DFT results

CaNi₄Sn₂ intermetallic in I4/mcm, #140 was studied in r2SCAN meta-GGA, where its electric field gradient Vzz at Ca equals 4.84 ×10²¹ V/m², its ηQ(Ca) equals 0.00, its Ca quadrupolar coupling magnitude equals 4.77 MHz, its position of the highest-frequency peak in the calcium NQR spectrum equals 1.02 MHz, its electric field gradient Vzz at Ni equals -2.20 ×10²¹ V/m² and its ηQ(Ni) equals 0.19. FeNi₂Pd₉ intermetallic in P4/mmm, #123 was studied in r2SCAN meta-GGA, where its E_coh equals 4.27 eV atom⁻¹ and its mass per unit volume equals 11.08 g cm⁻³. An interstitial chlorine atom in amorphous Al₂MgO₄ (mean of the individual site values) was studied in HSE06 hybrid DFT (remark: this method failed its lab check; a learned potential made the glass), where its trap level Et − Ev (0/+) equals 1.54 eV, its trap depth Ec − Et (0/+) equals 3.64 eV, its trap level Et − Ev (−/0) equals 1.20 eV, its trap depth Ec − Et (−/0) equals 3.98 eV, its trap level Et − Ev (−/+) equals 1.37 eV and its trap depth Ec − Et (−/+) equals 3.81 eV. Within PBEsol+DMFT at 600 K with a fixed double counting, barium cobalt ruthenium silicide (BaCo₈RuSi₄) in I4/mcm, #140 (double counting: fixed, bands: pbesol, kelvin: 600) is found to have a smaller of the magnetic-ion shares of the valence and conduction band edge states in DMFT, taken as 0 when no gap exists or a wide band sets it of 0.00 %. Au₂SeS in Cm, #8 was studied in r2SCAN+rVV10, where its me* equals 0.26 mₑ. Measurements on Mg2Si (Fm-3m) find a volume of 21.22 Å³/atom (diffraction). Mg2Si in P4/nmm was studied in r2SCAN meta-GGA, where its volume per atom equals 20 Å3/atom. cerium niobium germanide (CeNbGe₃) in P6₃/mmc, #194 was studied in r2SCAN meta-GGA, where its Ge quadrupolar coupling magnitude equals 19.2 MHz and its position of the highest-frequency peak in the germanium NQR spectrum equals 3.18 MHz. Within SCAN+rVV10, LaYO2Te in I4mm is found to have a volume per atom of 21 Å3/atom. orthorhombic BaSiO₃(001) on a tetragonal SnO₂(101) substrate was studied in r2SCAN+rVV10 with HSE06 band edges, where its valence-band offset (film minus the substrate) equals -0.656 eV and its conduction-band offset (film minus the substrate) equals 2.95 eV. Within DFT (PBEsol), CuGa₂AsTe₂ in I4̄m2, #119 is found to have a c44 of 38.91 GPa, a ν_VRH of 0.287, an isotropic aggregate VP of 4.119 km s⁻¹, a polycrystalline transverse sound velocity of 2.251 km s⁻¹ and a Debye temperature from elastic constants of 254.3 K. Electrons in SrGaAlTe4 in P4/nbm was studied in HSE06+SOC, where its maximum PF/τ at 600 K with a Seebeck coefficient of at least 100 μV/K in magnitude equals 5.7 ×10¹⁰ W/(m K² s) and its maximum PF/τ at 900 K with a Seebeck coefficient of at least 100 μV/K in magnitude equals 15 ×10¹⁰ W/(m K² s). A neutral vacant zirconium site in zirconium titanium nitride (ZrTiN) in C2/m, #12 (36-atom supercell, referenced to the pure elements) was studied in DFT (PBEsol), where its formation energy E_f equals 3.9 eV.